Computed values

MnN2H6Br2 (#12); r2SCAN+U+rVV10; hull distance: 0.0 meV per atom; calculated density: 2.96 g cm⁻³
HgPbTeO6 (#163); r²SCAN; hull distance: 50 meV per atom; cohesive energy (E_coh): 3.37 eV/atom; calculated density: 8.42 g cm⁻³; formation energy with SOC: -0.815 eV/atom
AgCs2At5 (#69); r2SCAN+rVV10; hull distance: 44 meV per atom; calculated density: 6.05 g cm⁻³; formation energy with SOC: -0.737 eV/atom
C19H14N2 (#2); r2SCAN+rVV10; hull distance: 187 meV per atom; cohesive energy (E_coh): 5.36 eV/atom; calculated density: 1.35 g cm⁻³
Ba4PtRe2O12 (C2/m); r²SCAN; hull distance: 0.0 meV per atom; cohesive energy (E_coh): 5.67 eV/atom; calculated density: 7.78 g cm⁻³; formation energy with SOC: -2.351 eV/atom
tetragonal Rb2TeBr6 (I4/m); r2SCAN+rVV10; hull distance: 0.0 meV per atom; cohesive energy (E_coh): 2.64 eV/atom; calculated density: 4.21 g cm⁻³; formation energy with SOC: -1.180 eV/atom
USmBa2O6 (#87); r2SCAN+U (remark: 4f levels left out); hull distance: 0.0 meV per atom; calculated density: 7.42 g cm⁻³; net magnetisation without the 4f contribution: 0.00 μB per formula unit
SnSrSiS4 (#11); r²SCAN; hull distance: 44 meV per atom; cohesive energy (E_coh): 4.25 eV/atom; calculated density: 3.52 g cm⁻³; formation energy with SOC: -1.167 eV/atom
Tl2MnTe2 (Ibam); r2SCAN+rVV10; hull distance: 15 meV per atom; cohesive energy (E_coh): 3.06 eV/atom; calculated density: 7.19 g cm⁻³; formation energy with SOC: -0.369 eV/atom
C20H4F10O6 (#14); r2SCAN+rVV10; hull distance: 429 meV per atom; cohesive energy (E_coh): 5.34 eV/atom; calculated density: 1.89 g cm⁻³
CuTlSbBr6 (#5); r2SCAN+U+rVV10; hull distance: 60 meV per atom; calculated density: 4.90 g cm⁻³; formation energy with SOC: -0.586 eV/atom
Cu2K2CsF7 (#139); r2SCAN+U; hull distance: 51 meV per atom; calculated density: 4.26 g cm⁻³
ordered In0.25Al0.75As (#215); r²SCAN; hull distance: 11 meV per atom; cohesive energy (E_coh): 3.64 eV/atom; calculated density: 4.26 g cm⁻³
Na2Cu3(SeO3)4·4H2O (P21/c); r²SCAN; hull distance: 0.0 meV per atom; cohesive energy (E_coh): 3.71 eV/atom; calculated density: 3.69 g cm⁻³
Hg2AgTlCl8 (#2); r2SCAN+rVV10; hull distance: 24 meV per atom; cohesive energy (E_coh): 2.28 eV/atom; calculated density: 5.25 g cm⁻³; formation energy with SOC: -0.813 eV/atom
HgPbK2O4 (#10); r²SCAN; hull distance: 22 meV per atom; cohesive energy (E_coh): 3.18 eV/atom; calculated density: 7.18 g cm⁻³; formation energy with SOC: -1.099 eV/atom
C9H10N4O2 (#2); r2SCAN+rVV10; hull distance: 335 meV per atom; cohesive energy (E_coh): 4.77 eV/atom; calculated density: 1.49 g cm⁻³
VTiO4 (#5); r2SCAN+U; hull distance: 27 meV per atom; calculated density: 4.00 g cm⁻³
KLaP4O12 (P21); r²SCAN; hull distance: 0.0 meV per atom; cohesive energy (E_coh): 5.58 eV/atom; calculated density: 3.22 g cm⁻³
Cr3SeBr7 (#156); r2SCAN+U+rVV10; hull distance: 12 meV per atom; calculated density: 4.71 g cm⁻³
SnThNa2Te4 (#10); r2SCAN+rVV10; hull distance: 18 meV per atom; cohesive energy (E_coh): 3.83 eV/atom; calculated density: 5.74 g cm⁻³; formation energy with SOC: -1.061 eV/atom
VSnSrO5 (#15); r2SCAN+U; hull distance: 54 meV per atom; calculated density: 5.08 g cm⁻³; formation energy with SOC: -2.537 eV/atom
C13H14O3S (#2); r2SCAN+rVV10; hull distance: 151 meV per atom; cohesive energy (E_coh): 4.90 eV/atom; calculated density: 1.44 g cm⁻³
Cr2MoO6 (P42/mnm); r2SCAN+U; hull distance: 12 meV per atom; calculated density: 5.29 g cm⁻³
SrCuP2O7 (P21/c); r2SCAN+U; hull distance: 0.0 meV per atom; calculated density: 3.95 g cm⁻³
LaP3O9·3H2O (#174); r²SCAN; hull distance: 32 meV per atom; cohesive energy (E_coh): 4.87 eV/atom; calculated density: 2.97 g cm⁻³
RhCu3F8 (#1); r2SCAN+U; hull distance: 131 meV per atom; calculated density: 4.64 g cm⁻³
Tl2CeGeSe4 (P2/m); r2SCAN+rVV10; hull distance: 74 meV per atom; cohesive energy (E_coh): 3.90 eV/atom; calculated density: 6.92 g cm⁻³; formation energy with SOC: -0.882 eV/atom
IrTl2RbBr6 (#59); r2SCAN+rVV10; hull distance: 67 meV per atom; cohesive energy (E_coh): 3.08 eV/atom; calculated density: 5.33 g cm⁻³; formation energy with SOC: -0.839 eV/atom
TeO2 (Pnma); r2SCAN+rVV10; hull distance: 69 meV per atom; cohesive energy (E_coh): 3.79 eV/atom; calculated density: 6.24 g cm⁻³; formation energy with SOC: -1.033 eV/atom; vs observed: TeO2 (P41212): cohesive energy = 3.57 eV per atom (heats of formation); TeO2 (P43212): formation enthalpy = -322.7 kJ/mol, or -1.115 eV/atom (298.15 K); TeO2 (paratellurite, P41212): density = 6 g/cm³ (293 K)
Cu3Sr6P5 (#105); r2SCAN+rVV10; hull distance: 123 meV per atom; cohesive energy (E_coh): 3.94 eV/atom; calculated density: 3.57 g cm⁻³
Y2SiO5 (P21/c); r²SCAN; hull distance: 12 meV per atom; cohesive energy (E_coh): 7.03 eV/atom; calculated density: 4.75 g cm⁻³; vs observed: Y2SiO5 (monoclinic C2/c): density = 4.44 g/cm³ (single crystal)